First-principles data

When W₅B₂C₄ (space group P6₃/mmc) is calculated with r²SCAN, the ΔE_f is -0.23 eV per atom. We ran r²SCAN+rVV10 on Bi2O2IBr (space group P4mm) and found that its shortest Bi–O distance is 2.33 angstrom, its shortest Bi–Br distance is 3.20 angstrom and its shortest Bi–I distance is 3.35 angstrom. We ran r²SCAN+rVV10 on the (201̄) surface of TaNi₂Te₃ (space group P2₁/m) (Te termination above Te, Ni, TaTe and Ni) and found that its work function φ is 4.85 eV. We ran r²SCAN on Co₂FeAl (space group Fm3̄m) and found that its directionally averaged linear thermal expansion coefficient α_L at 1000 K is 11.1 ppm/°C and its directionally averaged linear thermal expansion coefficient α_L at 1300 K is 11.4 ppm/°C. As measured, TeO3 (R-3c) has a formation enthalpy of -352 kJ/mol. We ran r²SCAN on tellurium trioxide (space group Fd3̄m) and found that its ΔE_f is -0.94 eV per atom. When Liᵢ in magnesium cyanamide (space group P6₃/mmc) is calculated with r²SCAN with HSE06 band edges (remark: further charges may be stable), the full width at half maximum of the emission band at room temperature for hole capture at charge 0 is 1.08 eV. When unstrained BaSi2 (P-3m1) is measured, the volume is 25.20 Å³/atom (diffraction). When EuGe2-type barium disilicide (-1.6% uniaxial strain along [11-20]) is calculated with r²SCAN, the volume is 25.4 A^3/atom. When Ac₂FeCrO₆ (space group P4/mmm) is calculated with r²SCAN+U, the energy above the convex hull is 13 meV per atom, the D_calc is 8.79 g/cc and the energy of formation including the spin-orbit interaction is -3.005 eV per atom.